Calculated properties

Calculations on BaGeH (Cmcm) with r2SCAN+rVV10 yield a formation energy from the elements of -0.60 eV per atom.
With r2SCAN+rVV10, we obtain for hexagonal PdLi₃Ge (P6₃mc, no. 186) a magnetic moment per atom of 0.00 μB/atom.
Calculations on triclinic RbAgI₄O₁₂ (P1, no. 1) with r2SCAN yield a high-frequency dielectric constant ε∞ (r2SCAN) of 4.24.
Calculations on an ultrathin sheet of W₄Se₇S with HSE06 (remark: doubtful) yield an ionisation energy of 5.45 eV.
Calculations on tetragonal PdO (P42/mmc) with PBE yield an atomic volume of 13.0 Å^3/atom. When it is measured, the volume is 12.23 Å³/atom (diffraction).
Calculations on Hf2ZrC3 (I4/mmm) with optB88-vdW yield an atomic volume of 12.8 Å^3/atom.
With PBEsol, quasi-harmonic to first order, we obtain for tetragonal BeOsGe (I4mm, no. 107) a direction-averaged linear CTE at room temperature from PBEsol of 7.6 ×10⁻⁶ K⁻¹, a mean linear CTE (300–1000 K, PBEsol) of 8.5 ×10⁻⁶ K⁻¹, an average Grüneisen parameter at room temperature (PBEsol) of 1.75 and a (∂P/∂T)_V at room temperature from PBEsol of 5.13 MPa/K.
With a symmetry test for piezoelectricity, we obtain for tetragonal bismuth oxyselenide (I4/mmm, no. 139) an unsigned longitudinal piezoelectric modulus d in the c direction of 0.0 pC/N, a maximum piezoelectric coupling k² of a plate's thickness-extension mode of 0.0 %, a highest effective piezoelectric coefficient d33 along any direction of 0.0 pC/N, a largest e33 over all crystal orientations of 0.00 C/m², a largest longitudinal piezoelectric voltage constant (g33,max) of 0 mV m/N and a hydrostatic piezoelectric strain constant of 0.0 pC/N.
Calculations on LaPdGe3 (I4mm) with r2SCAN yield a ρ of 7.58 g/cc, a cohesive energy Ec of 4.64 eV per atom and a N(EF) of 0.232 per eV per atom.
With r2SCAN+D4, we obtain for rhombohedral tetraphosphorus nonaoxide (R3̄, no. 148) a ρ of 2.60 g/cc.
Calculations on rhombohedral NaNCO (R3m, no. 160) (+2% (0001) biaxial strain) with r2SCAN yield a computed energy gap of 4.95 eV.
Calculations on tetragonal germanium(IV) sulfide (I4̄2d, no. 122) with HSEsol yield a computed Eg^dir of 3.88 eV, a ρ of 3.24 g/cc and an energy relative to the most stable decomposition products of 13 meV atom⁻¹. In experiments on GeS2 (phase not stated), the density is 3.01 g/cm³.